DFT results

indium gallium zinc oxide (space group P2/m), Hf_In-Al_Zn complex, ordered alloy phase by PBE0 → pairing energy (positive = bound) for (Al_Zn–Hf_In)^{••} from Al_Zn^{•} + Hf_In^{•} -0.19 eV
CsKGaInCl6 (space group R3) by PET-MAD-S 1.6 (machine-learned potential) → bulk elastic modulus 18 GPa
Sc5TiN6 (space group C2/m) by DFT (r2SCAN) → formation energy -2.15 eV atom⁻¹
lanthanum sesquioxide (space group Pnma) by r2SCAN+D3(BJ)-ATM → mean atomic volume 15.7 Å3/atom; vs experiment: La2O3 (Ia-3): volume = 18.62 Å³/atom (diffraction)
NiV(BO3)2 (space group P-1) by r2SCAN+U → Pugh's ratio B/G 2.03, P-wave velocity VP 8.44 km/s, transverse speed of sound 4.60 km/s, average sound velocity 5.13 km/s, Debye temperature 740 K, minimum lattice contribution to the thermal conductivity 2.3 W/(m K)
Mn4FeO8 (space group C2/m) by r2SCAN+U → saturation magnetisation μ_0M_s 0.77 T
CaRuB (space group P-6m2) by DFT (r2SCAN) → optical dielectric constant (real part, 633 nm) 7.2, imaginary dielectric function ε2(633 nm) 19
CeAc2CrO6 (space group Fm-3m) by r2SCAN+U → interband transition threshold 3.84 eV, opaque-surface solar absorptance α_sol 84 %, daylight transmittance of a 10 nm film 89 %, mean interband ε″ (800–2500 nm) 0.12